First-principles data

With HSE06, we obtain for Ti<sub>3</sub>NbC<sub>2</sub>N<sub>2</sub> (Pm) a near-Fermi-level density of states (DOS, window half-width ≈ 0.4 eV) of 0.289 states/eV per atom.
With BEEF-vdW, we obtain for MnFeCo<sub>6</sub>Ga<sub>4</sub> (I4/mmm) a near-Fermi-level density of states (DOS, window half-width ≈ 0.4 eV) of 0.510 states/eV per atom, a spin polarization ratio near the Fermi energy of 19.39 % and a highest spin magnetic moment among all atomic sites of 2.979 μB.
With LDA, we obtain for Ti<sub>4</sub>S<sub>2</sub>Se<sub>5</sub>Te (P3m1) a near-Fermi-level density of states (DOS, window half-width ≈ 0.4 eV) of 0.414 states/eV per atom.
With r2SCAN, we obtain for Zn substituting for Zr (6-fold site) in hexagonal ZrO (P-62m) (1 in 18) a near-Fermi-level density of states (DOS, window half-width ≈ 0.4 eV) of 0.246 states/eV per atom.
Calculations on NbRu<sub>2</sub>Ni (P4/mmm) with rev-vdW-DF2 yield a near-Fermi-level density of states (DOS, window half-width ≈ 0.4 eV) of 0.840 states/eV per atom.
With HSE06, we obtain for Pt<sub>5</sub>Se<sub>8</sub>Te<sub>2</sub> (P3m1) a near-Fermi-level density of states (DOS, window half-width ≈ 0.4 eV) of 0.201 states/eV per atom.
With rev-vdW-DF2, we obtain for HfTiBi (Pnma) a near-Fermi-level density of states (DOS, window half-width ≈ 0.4 eV) of 0.807 states/eV per atom.
Calculations on TiCrN2 (C2/m) with r2SCAN yield a near-Fermi-level density of states (DOS, window half-width ≈ 0.4 eV) of 0.254 states/eV per atom, a spin polarization ratio near the Fermi energy of -64.88 % and a highest spin magnetic moment among all atomic sites of 2.352 μB.
When CuCr2O4 (Fddd) is measured, the ordered moment is 2.61 μB (for Cr, 2 K, neutron powder diffraction). Calculations on CuCr<sub>2</sub>O<sub>4</sub> (Fd-3m) with PBEsol yield a near-Fermi-level density of states (DOS, window half-width ≈ 0.4 eV) of 0.555 states/eV per atom, a spin polarization ratio near the Fermi energy of 98.22 % and a highest spin magnetic moment among all atomic sites of 2.307 μB.
Calculations on Al substituting for B in AlB2-type ZrB2 (P6/mmm) (1 in 16) with PBEsol yield a near-Fermi-level density of states (DOS, window half-width ≈ 0.4 eV) of 0.110 states/eV per atom.
With r2SCAN, we obtain for Ni<sub>3</sub>Bi (Fmmm) a near-Fermi-level density of states (DOS, window half-width ≈ 0.4 eV) of 0.944 states/eV per atom and an ω<sub>max</sub>(Γ) of the simulation cell of 228.4 cm⁻¹.
With PBEsol, we obtain for Pd<sub>Cu</sub> (next to 6 Al and 6 Cu) in Ag<sub>2</sub>Cu<sub>2</sub>Al<sub>3</sub> (R3m) (1 in 8) a near-Fermi-level density of states (DOS, window half-width ≈ 0.4 eV) of 0.291 states/eV per atom.
Calculations on Ga<sub>Sn</sub> in Ni<sub>6</sub>SnSe<sub>2</sub> (Cm) (1 in 4) with HSE06 yield a near-Fermi-level density of states (DOS, window half-width ≈ 0.4 eV) of 0.382 states/eV per atom.
Calculations on InGaSe<sub>2</sub> (Fd-3m) with PBEsol yield a near-Fermi-level density of states (DOS, window half-width ≈ 0.4 eV) of 0.364 states/eV per atom, a Hill shear modulus of 17.75 GPa, an isotropic Young's modulus in the Voigt–Reuss–Hill (VRH) scheme of 48.20 GPa, an ω<sub>max</sub>(Γ) of the simulation cell of 153.4 cm⁻¹, a total energy with respect to the P4/mmm-ordered phase of -12.30 meV atom⁻¹ and a Poisson's ratio ν<sub>H</sub> in the Hill approximation of 0.358.
Calculations on TiCr<sub>2</sub>NbO<sub>8</sub> (C222) with v2-sregTM yield a near-Fermi-level density of states (DOS, window half-width ≈ 0.4 eV) of 0.202 states/eV per atom, a spin polarization ratio near the Fermi energy of 99.91 % and a highest spin magnetic moment among all atomic sites of 2.389 μB.
With PBEsol, we obtain for O<sub>N</sub> in MoN (P6<sub>3</sub>/mmc) (25% O) a near-Fermi-level density of states (DOS, window half-width ≈ 0.4 eV) of 0.572 states/eV per atom.
Calculations on Li substituting for Ga in LaRu2Ga2B (P4/mmm) (1 in 8) with r2SCAN+SOC yield a near-Fermi-level density of states (DOS, window half-width ≈ 0.4 eV) of 0.383 states/eV per atom.
With r2SCAN+SOC, we obtain for Y<sub>La</sub> in LaNi<sub>2</sub>In (P6<sub>3</sub>/mmc) (1 in 8) a near-Fermi-level density of states (DOS, window half-width ≈ 0.4 eV) of 0.662 states/eV per atom.
Calculations on Cu<sub>Si</sub> in HfNi<sub>2</sub>Si<sub>2</sub> (I4/mmm) (1 in 10) with r2SCAN yield a near-Fermi-level density of states (DOS, window half-width ≈ 0.4 eV) of 0.582 states/eV per atom.
Calculations on Ti4Si5Ge3 (Cm) (on the lattice of Zr4Si5Ge3) with optB88-vdW yield a near-Fermi-level density of states (DOS, window half-width ≈ 0.4 eV) of 0.450 states/eV per atom.
Calculations on Ti<sub>2</sub>MoC<sub>2</sub>Si (P-6m2) with r2SCAN-L yield a near-Fermi-level density of states (DOS, window half-width ≈ 0.4 eV) of 0.429 states/eV per atom.
With optB88-vdW, we obtain for TaSi<sub>3</sub>C<sub>4</sub> (P3m1) (remark: doubtful: the average over energy may be far from the value at the Fermi level itself, and can even change the other way) a near-Fermi-level density of states (DOS, window half-width ≈ 0.4 eV) of 0.277 states/eV per atom.
With PBEsol, we obtain for La<sub>3</sub>LuLi<sub>4</sub>O<sub>4</sub> (I4mm) a near-Fermi-level density of states (DOS, window half-width ≈ 0.4 eV) of 0.515 states/eV per atom.
Calculations on Ta<sub>2</sub>Nb<sub>2</sub>Mn (I4/mmm) with r2SCAN+SOC yield a near-Fermi-level density of states (DOS, window half-width ≈ 0.4 eV) of 0.835 states/eV per atom.
With HSE06, we obtain for neutral S<sub>Au</sub> in AuCu<sub>2</sub>GaS<sub>4</sub> (I-42m) (32-atom cell) a near-Fermi-level density of states (DOS, window half-width ≈ 0.4 eV) of 0.455 states/eV per atom.
Calculations on Nb<sub>2</sub>Ni (I4/mcm) with LDA yield a near-Fermi-level density of states (DOS, window half-width ≈ 0.4 eV) of 1.087 states/eV per atom.
With BLYP, we obtain for Y<sub>2</sub>Ni<sub>8</sub>SnGe (Immm) a near-Fermi-level density of states (DOS, window half-width ≈ 0.4 eV) of 0.721 states/eV per atom.
Calculations on Zr<sub>2</sub>Pt<sub>9</sub>Sn (P4/mmm) with optB88-vdW yield a near-Fermi-level density of states (DOS, window half-width ≈ 0.4 eV) of 0.262 states/eV per atom.
With AM05, we obtain for ScTeSe (P1) a near-Fermi-level density of states (DOS, window half-width ≈ 0.4 eV) of 0.347 states/eV per atom.
As measured, unstrained PtMn (P4/mmm) has an ordered moment of 4.3 μB (for Mn, at room temperature). With PBEsol+SOC, we obtain for L10 PtMn (+2.25% biaxial strain in the (110) plane, other dimensions held) a near-Fermi-level density of states (DOS, window half-width ≈ 0.4 eV) of 0.561 states/eV per atom, a highest spin magnetic moment among all atomic sites of 3.722 μB and a largest magnitude of the atomic orbital moment μ<sub>L</sub> of 0.034 μB.
With rev-vdW-DF2, we obtain for YSi (P2<sub>1</sub>/m) a near-Fermi-level density of states (DOS, window half-width ≈ 0.4 eV) of 0.551 states/eV per atom.
Calculations on Ga substituting for Si in La4Si2Sb (I-42d) (1 in 8) with LDA yield a near-Fermi-level density of states (DOS, window half-width ≈ 0.4 eV) of 0.774 states/eV per atom.